First-principles data

Within r²SCAN, Ba2SnSbO6 (Fm-3m) is found to have an imaginary part of the dielectric constant due to interband transitions at 0.5 eV of 0.03, an imaginary part of the dielectric constant due to interband transitions at 0.75 eV of 2.6, an imaginary part of the dielectric constant due to interband transitions at 1 eV of 1.7, an imaginary part of the dielectric constant due to interband transitions at 1.25 eV of 1.1, an imaginary part of the dielectric constant due to interband transitions at 1.5 eV of 0.76 and an imaginary part of the dielectric constant due to interband transitions at 2 eV of 0.45. L12 Pd3Sn (Pm-3m) was studied in SG4, where its atomic volume equals 16 Å^3/atom. Measurements on Pd3Sn (Pm-3m) find a volume of 15.71 Å³/atom (diffraction). Within r2SCAN+U and HSE06, In3CrO6 (R-3) is found to have a static dielectric constant of 10. Within vdW-DF-C09, W3Rh2Pt (P3m1) (remark: doubtful: it includes the strain energy of another functional's geometry) is found to have a formation enthalpy of 0.0 eV/atom.